{"compound": "Cs2ZnClI3", "space_group": "Immm, No. 71", "method": "HSE06", "calculated smallest direct gap [eV]": 2.978, "hole mass (harmonic mean over directions) [m_e]": 3.993}
{"compound": "C12H8CoN4", "space_group": "C2/c", "method": "r2SCAN+rVV10 shifted to the HSE06 gap", "refractive index at long wavelengths": 1.83, "electronic permittivity": 3.37, "refractive index at 589 nm": 1.89, "birefringence at long wavelengths": 0.357, "birefringence at 589 nm": 0.412, "Abbe number": 21}
{"compound": "Ni9Cu2Ga", "space_group": "P4/mmm, No. 123", "method": "r²SCAN", "bulk modulus [GPa]": 204}
{"compound": "Ba3Sr2CaTe6", "space_group": "C2/m, No. 12", "system": "p-type transport", "method": "r2SCAN + SOC", "Seebeck coefficient at 600 K (doping 1e+18 per cm³) [μV/K]": 565, "Seebeck coefficient at 600 K (doping 1e+19 per cm³) [μV/K]": 368, "Seebeck coefficient at 600 K (doping 1e+20 per cm³) [μV/K]": 184, "Seebeck coefficient at 600 K (doping 1e+21 per cm³) [μV/K]": 56}
{"compound": "FeTa2F12", "space_group": "P-1, No. 2", "method": "r2SCAN+U+rVV10", "site moments (Fe) [μB]": 3.47}
{"compound": "Ca2RhIrGe2", "space_group": "Ibam, No. 72", "method": "r²SCAN", "electrons per atom (filled shells, Rh 4d)": 8.5, "band centre from the Fermi level (filled shells, Rh 4d) [eV]": -2.95, "electrons per atom (filled shells, Ir 5d)": 8.2, "band centre from the Fermi level (filled shells, Ir 5d) [eV]": -3.30, "electrons per atom (filled shells, Ge 4s)": 1.5, "band centre from the Fermi level (filled shells, Ge 4s) [eV]": -9.28}
{"compound": "La6PtO12", "space_group": "R-3, No. 148", "method": "HSE06", "sizes of the largest moments within atomic spheres (Pt) [μB]": 0.69, "sizes of the largest moments within atomic spheres (O) [μB]": 0.28}
{"compound": "diamond cubic silicon", "system": "defect pair of Au at a substitutional site and Ge at a substitutional site", "method": "r²SCAN", "transition level above valence band (+1/0) [eV]": 0.11, "transition level above valence band (0/-1) [eV]": 0.55}
{"compound": "Ce2At3Br3", "space_group": "P-6", "method": "r2SCAN+rVV10", "nearest neighbours (Ce–Br) [Å]": 3.07, "nearest neighbours (Ce–At) [Å]": 3.35}
{"compound": "antiperovskite La3PbC", "method": "r²SCAN", "elastic constant (C11) [GPa]": 132, "elastic constant (C12) [GPa]": 29.5, "elastic constant (C44) [GPa]": 37.6}
{"compound": "antifluorite Rh2As", "method": "the relaxation of a second structure type (r2SCAN)", "calculated change of the functional's gap to the rutile form [eV]": 0.00, "change of volume to the rutile form [%]": 14.3}
{"compound": "diplatinum silicide (101)/aluminum titanate (010) Schottky contact", "method": "r2SCAN+rVV10 with HSE06 band edges", "remark": "this method failed a lab check: a barrier's change between two metals on one substrate", "electron barrier [eV]": 1.04, "hole barrier [eV]": 3.68}
{"compound": "MgMn4S8", "space_group": "R-3m, No. 166", "method": "r²SCAN", "resistivity times mean free path along worst axis [×10⁻¹⁶ Ω m²]": 199, "spin polarisation of current [%]": 14}
{"compound": "CoS2", "space_group": "Pa-3", "method": "HSEsol, Reuss's bound, as under hydrostatic pressure", "bulk modulus [GPa]": 94, "expt.": "bulk modulus 94 GPa (X-ray diffraction in a diamond anvil cell)"}
{"compound": "Na3Sr3AlP4", "space_group": "P63mc", "method": "r2SCAN+rVV10", "mean Bader charge (Na) [e]": 0.81, "mean Bader charge (Sr) [e]": 1.40, "mean Bader charge (Al) [e]": 2.06, "mean Bader charge (P) [e]": -2.17}
{"compound": "C2H10CeCl3O3", "space_group": "P-1, No. 2", "method": "r2SCAN+rVV10", "mean Bader basin volume (Ce) [Å³]": 18.4, "mean Bader basin volume (H) [Å³]": 4.6, "mean Bader basin volume (C) [Å³]": 9.1, "mean Bader basin volume (O) [Å³]": 15.8, "mean Bader basin volume (Cl) [Å³]": 30.1}
{"compound": "La5Rh4Si10", "space_group": "P4/mbm", "method": "r²SCAN", "plasma frequency [eV]": 2.66, "rms Fermi velocity [×10⁵ m/s]": 3.32, "resistivity times mean free path [×10⁻¹⁶ Ω m²]": 24.7, "lowest plasma frequency [eV]": 1.98, "highest plasma frequency [eV]": 3.66, "resistivity times mean free path along best axis [×10⁻¹⁶ Ω m²]": 14.1}
{"compound": "Cu2Mn3Sn(PO4)6", "space_group": "P1, No. 1", "method": "r2SCAN+U", "energy above hull [meV/atom]": 58, "density [g/cm³]": 3.76, "formation energy with spin-orbit coupling [eV/atom]": -2.110}
{"compound": "Sr2RhIr3Sb4", "space_group": "P-4m2, No. 115", "method": "HSE06", "calculated band gap [eV]": 0.0}
{"compound": "AgCd2InS4", "space_group": "I-42m", "system": "at 6 GPa", "method": "r²SCAN", "volume [Å³ per atom]": 23}
{"compound": "CdZn7S6Se2", "space_group": "P3m1", "method": "PET-OMAD-S (machine-learned potential)", "shear modulus (Hill average) [GPa]": 29.57, "Young's modulus (Hill average) [GPa]": 77.78, "elastic constant C11 [GPa]": 110.9, "elastic constant C12 [GPa]": 53.33, "elastic constant C13 [GPa]": 42.47, "elastic constant C33 [GPa]": 132.4}
{"compound": "MnHfO3", "space_group": "R-3, No. 148", "system": "600 K", "method": "r2SCAN+U", "lattice thermal conductivity within one 100 nm grain (a) [W/(m K)]": 2.5, "lattice thermal conductivity within one 100 nm grain (b) [W/(m K)]": 2.5, "lattice thermal conductivity within one 100 nm grain (c) [W/(m K)]": 2.0}
{"compound": "CaYb(CN2)Cl2", "space_group": "Cm, No. 8", "method": "r2SCAN shifted to the HSE06 gap", "onset of direct absorption at 1 per μm [eV]": 3.26, "calculated onset above band gap [eV]": 0.05, "onset of direct absorption at 10 per μm [eV]": 3.36, "direct absorption at 589 nm [per μm]": 0.00, "efficiency of an ideal solar cell 0.5 μm thick by direct absorption [%]": 2.5}
{"compound": "LaCr2Si2", "space_group": "I4/mmm, No. 139", "method": "r²SCAN", "largest atomic moment [μB]": 3.15, "magnetisation [T]": 0.00, "size of the spin polarisation at Fermi level [%]": 0.00, "lead of parallel spins over the best other order [meV per magnetic atom]": -265}
{"compound": "MgAl2", "space_group": "I4_1/amd, No. 141", "method": "r²SCAN", "bulk modulus [GPa]": 68}
{"compound": "NaZnP", "space_group": "P4/nmm, No. 129", "method": "PBEsol, with HSE06's band energies", "weighted electron mobility, the mobility times the density-of-states mass to the power 3/2 [cm²/(V s)]": 47, "electron mobility along c, where the crystal is tetragonal, trigonal or hexagonal [cm²/(V s)]": 25, "valley factor of the electrons": 2.1}
{"compound": "Sr2MgBiSb", "space_group": "Cmc21", "system": "self-trapped electron", "method": "r2SCAN+rVV10", "remark": "no self-trapped carrier was found", "trapping energy [eV]": 0.00}
{"compound": "Bi2O3", "space_group": "P-421c", "method": "a fit to the RPA's screening (on r2SCAN's bands)", "inverse range of the screening [Å⁻¹]": 1.29}
{"compound": "Cs2Pb(NO3)2Cl2", "space_group": "I41/amd", "method": "r²SCAN", "nearest neighbours (N–O) [Å]": 1.24, "nearest neighbours (Pb–O) [Å]": 2.77, "nearest neighbours (Pb–Cl) [Å]": 2.87, "nearest neighbours (Cs–O) [Å]": 3.17}
{"compound": "SrNiIn4", "space_group": "Cmcm", "system": "(110) surface, 12.9 Å film", "method": "r²SCAN", "work function [eV]": 3.5}
{"compound": "Sr5Mg", "space_group": "C2/m, No. 12", "method": "r²SCAN", "elastic constant (C44) [GPa]": 11.1, "elastic constant (C55) [GPa]": 7.9, "elastic constant (C66) [GPa]": 8.8, "elastic constant (C15) [GPa]": -3.6, "elastic constant (C25) [GPa]": -2.6, "elastic constant (C35) [GPa]": 4.5}
{"compound": "CuFe(PO4)2", "space_group": "R3, No. 146", "method": "HSE06", "calculated least direct gap [eV]": 1.11}